[HSE06 hybrid DFT] TlRbLi2TeSe (Pm), +3% biaxial strain in the (001) plane, other dimensions held: theoretical direct band gap = 2.265 eV
[r2SCAN meta-GGA] AlCa₂GaPd₂ (#72): maximum ρλ over the transport axes = 41.6 ×10⁻¹⁶ Ω m²
[HSE06 hybrid DFT] LiPrO2 (P21/c), Pr on Li's site (remark: 4f levels left out): double donor level (+2/+1) above Ev = 4.04 eV, double donor level (+2/+1) below Ec = 0.91 eV, donor level (+1/0) above Ev = 4.31 eV, donor level (+1/0) below Ec = 0.65 eV, acceptor level (0/−1) above Ev = 4.55 eV, acceptor level (0/−1) below Ec = 0.41 eV
[r2SCAN+rVV10 shifted to the HSE06 gap] BiBrTe (#156): theoretical absorption onset energy minus bandgap = 0.23 eV, threshold energy for direct absorption of 10 per micrometer = 2.43 eV, direct-transition absorption coefficient α(589 nm) = 1.8 per μm, ideal PCE at 0.5 μm absorber thickness (direct transitions only) = 22.2 %
[DFT (PBEsol)] baddeleyite-type O₂Ti (#14), under uniaxial strain of +2% in the [010] direction: cell volume per atom = 9.6 A^3/atom [experiment: unstrained O2Ti (P21/c): volume 8.68 Å³/atom (diffraction)]
[DFT (PBEsol)] Mg₂Se₃Sr (#71): hole eff. mass (directional harmonic avg.) = 0.349 m_e, Voigt–Reuss–Hill shear modulus = 28.98 GPa, Young's modulus E in the Hill approximation = 73.96 GPa, Poisson's ratio (Voigt–Reuss–Hill average) = 0.276, speed of sound (longitudinal, polycrystalline) = 4.622 km s⁻¹
[r2SCAN meta-GGA] Co₃Ni (#166) (remark: metallic, and in good metals electrons carry most of the heat): B/G = 2.13, longitudinal sound velocity vL = 6.24 km s⁻¹, S-wave velocity VS = 3.35 km s⁻¹, Debye velocity = 3.74 km s⁻¹, Debye temperature = 506 K, theoretical minimum κL = 1.5 W m⁻¹ K⁻¹
[r2SCAN+rVV10] AgAlS₄Sn (#82): bulk elastic modulus = 38 GPa